formula & symmetry & case & functional & remark & result & observed \\
\hline
C4HfNb3Ta4 & P1 & - & DFT (r2SCAN) & - & cell volume per atom 14.2 A^3/atom & - \\
Sc6As5Se & C2/m & - & DFT (r2SCAN) & - & ΔEf -1.67 eV atom⁻¹ & - \\
marcasite-type FeSe2 & Pnnm & - & DFT (PBEsol) & - & ΔEf -0.46 eV atom⁻¹ & formation enthalpy = -0.376 eV per atom (at 298 K) \\
Ta0.69Zr0.31O2.345 glass & - & - & DFT (r2SCAN) & a learned potential made the glass & zero-frequency dielectric constant 19.438 & - \\
AcBeCeN3 & P2_1/m & - & DFT (r2SCAN) & - & ΔEf -1.39 eV atom⁻¹ & - \\
ordered MgTe0.2Se0.8 & Immm & +1% isotropic strain within the (100) plane & hybrid DFT (HSE06) & - & calculated direct band gap 1.555 eV; hole effective mass (harmonic mean over directions) 0.417 mₑ; energy difference ΔE with respect to the unstrained lattice 1.712 meV/atom; avg. in-plane stress (+ = tension) 1.309 GPa & - \\
InMg3Pt2 & Pn-3m & - & MS-PBEl & - & cell volume per atom 20.8 A^3/atom & - \\
BiF3(100) deposited on Sb2Te2Se(0001) & - & - & r2SCAN+rVV10 with HSE06 band edges & - & valence band discontinuity ΔEv (positive if higher in the film) -3.32 eV; conduction band discontinuity ΔEc (positive if higher in the film) 2.24 eV & - \\
2H-tungsten diselenide & - & magnesium interstitial defect, growth conditions giving the lowest defect formation energy & r2SCAN+rVV10 with HSE06 band edges & further charges may be stable & formation energy (charge +2, Fermi level at VBM) 1.37 eV; formation energy (charge +1, Fermi level at VBM) 2.56 eV; formation energy (charge 0, Fermi level at VBM) 3.97 eV & - \\
NaO2Pr & I4_1/amd & nitrogen at the oxygen position & r2SCAN with HSE06 band edges & further charges may be stable & PL band width W(300 K) for electron capture by the 0 state 0.58 eV & - \\
KHfH2Cl8 & P-1 & - & r2SCAN+rVV10 & - & cell volume per atom 26.5 A^3/atom & - \\
Ag3NbTe4 & P-43m & - & r2SCAN and r2SCAN+rVV10 & signs depend on the cell's orientation & ionic Pockels coefficient r41 -0.41 pm/V & - \\